r²SCAN+rVV10 with HSE06 band edges gives cubic Co2MnSi(211) deposited on rhombohedral KLaTe2(0001) (remark: this method failed a lab check: a barrier's change between two metals on one substrate) a ΦBn of 0.612 eV and a ΦBp of 1.35 eV.
DFT (r2SCAN) predicts that the (101) surface of LaNiSi (I41md, No. 109) (La termination above Ni and, on the other side, La termination above Si) has a mean E_surf of 1.33 J/m² and a mean direction-averaged surface stress (tensile positive) of 1.2 N/m.
DFT (r2SCAN) predicts that Ca2Ru2Ga2C (C2/m) has an interband contribution to ε2 at 0.5 eV of 39, an interband contribution to ε2 at 0.75 eV of 30, an interband contribution to ε2 at 1 eV of 22, an interband contribution to ε2 at 1.25 eV of 23, an interband contribution to ε2 at 1.5 eV of 21 and an interband contribution to ε2 at 2 eV of 15.
r²SCAN+U gives LiMnV(PO4)2F2 (P1, No. 1) an energy above hull (E_hull) of 3 meV per atom and a density of 3.31 g/cm^3.
r²SCAN with HSE06 band edges predicts that F on S's site in Ag2BeSnS4 (I-4) has a number of unpaired electrons in the +1 charge state of 0.00, a number of unpaired electrons in the 0 charge state of 1 and a number of unpaired electrons in the -1 charge state of 0.00.
hybrid DFT (HSE06) predicts that K3Y3TcO8 (R-3m, No. 166) has a theoretical Eg^dir of 3.66 eV.
r²SCAN+rVV10 gives CdIn4P4Se (R3m) an elastic stiffness C11 of 113 GPa, an elastic stiffness C12 of 46.7 GPa, an elastic stiffness C13 of 40.3 GPa, an elastic stiffness C33 of 122 GPa, an elastic stiffness C44 of 24.3 GPa and an elastic stiffness C14 of -9.8 GPa.
DFT (r2SCAN) predicts that MnRhGe (Ima2, No. 46) has a formation enthalpy of -0.53 eV per atom.
HSE06+SOC gives InAs/In0.5Al0.5As0.75Sb0.25 on InAs0.5P0.5(001) a conduction band lineup (In0.5Al0.5As0.75Sb0.25 measured from InAs) of 0.718 eV, a valence band lineup (InAs measured from In0.5Al0.5As0.75Sb0.25) of 0.0587 eV, a theoretical band gap of InAs of 0.315 eV and a theoretical band gap of In0.5Al0.5As0.75Sb0.25 of 1.09 eV.
r²SCAN with HSE06 band edges gives vanadium on the Sn site in Mg2SnGeP4 (I-4, No. 82) a number of unpaired electrons in the +1 charge state of 0.00, a number of unpaired electrons in the 0 charge state of 1 and a number of unpaired electrons in the -1 charge state of 2.
PET-OMAD-S (machine-learned potential) predicts that gallium niobate (Pnc2, No. 30) (remark: without LO-TO splitting) has a highest phonon wavenumber at q = 0 (without LO–TO splitting) of 823 cm⁻¹.
WC gives ZrRh4Ga3 (R-3m) (+2% biaxial strain in the (0001) plane) a mean density of states in a window of roughly ±0.2 eV centred on EF of 0.616 states/eV per atom.
DFT (r2SCAN) gives Ti2WC3 (C2/m, No. 12) a V/N of 10.1 A^3/atom.
DFT (r2SCAN) predicts that Ca4Ni3C5 (C2/m, No. 12) has an elastic stiffness C11 of 144 GPa, an elastic stiffness C12 of 35.3 GPa, an elastic stiffness C13 of 96.9 GPa, an elastic stiffness C22 of 181 GPa, an elastic stiffness C23 of 43.9 GPa and an elastic stiffness C33 of 119 GPa.
hybrid DFT (HSE06) predicts that Cd2BeO3 (Cmc21, No. 36) has a theoretical Eg^dir of 2.40 eV and a theoretical Eg (with SOC) of 2.15 eV.
DFT (r2SCAN) gives bismuth indate (Pna21, No. 33) a formation enthalpy of -1.54 eV per atom.
DFT-PBEsol gives silver tetraiodozincate (P-42m, No. 111) a min. optical phonon freq. at Γ (imag. as negative) of 28.84 cm⁻¹, a one-third of the trace of the high-frequency dielectric tensor of 5.057, a n_avg (long-wavelength limit, mean over directions) of 2.249 and a Δn (ne − no) of 0.012.
DFT (r2SCAN) gives BaPd2In2 (I4/mmm, No. 139) a R at λ = 450 nm of 27 %, a R at λ = 550 nm of 68 %, a R at λ = 633 nm of 74 % and a R at λ = 650 nm of 74 %.
DFT (r2SCAN) predicts that Rb2In2(Te4O10)(TeO3)2 (P-1) has a formation enthalpy of -1.39 eV per atom.
DFT-PBEsol predicts that MgZn4S5 (R-3m) has a second-order elastic constant C44 of 44.98 GPa, a polycrystalline Poisson's ratio ν (Hill average) of 0.278, a longitudinal acoustic velocity (polycrystalline average) of 5.898 km/s, a polycrystalline shear wave velocity of 3.270 km/s and a ΘD (elastic) of 429.3 K.
hybrid DFT (HSE06) predicts that CuInSnS4 thiospinel (Imma, No. 74) has an ε_inf of 7.43, a refractive index (RI) of 2.73, a birefringence of 0.027, a normal-incidence reflectance below the band gap of 0.215 and a clamped-ion polarisability of 23.7 Å³ per formula unit.
DFT (r2SCAN) gives Mg4RuIrGe2 (P-6m2, No. 187) a plasma energy ħω_p along a of 6.0 eV and a ħω_p,c of 2.4 eV.
DFT (r2SCAN) gives CuRh2O4 (I41/amd, No. 141) a largest atom-resolved magnetic moment of 0.43 μB, a magnetisation μ0M of 0.15 T, an abs((N_↑ − N_↓)/(N_↑ + N_↓)) at EF of 94 % and a magnetic energy difference ΔE = E_other − EFM (lowest-energy other order) of 11 meV per magnetic atom. Experimentally, CuRh2O4 (I41/amd) has an ordered moment of 0.56 μB (tetragonally distorted spinel, powder, for Cu, 4 K, neutron scattering).
r²SCAN+DMFT at 300 K with a fixed double counting, paramagnetic predicts that Fe7Ni5 (C2/m, No. 12) (double counting: fixed, bands: r2scan, kelvin: 300) has a charge gap of the paramagnetic DMFT solution of 0.0 eV, a largest long-time local moment (z component, paramagnetic DMFT) of 1.90 μB and a largest DMFT instantaneous on-site magnetic moment (z component) of 2.45 μB.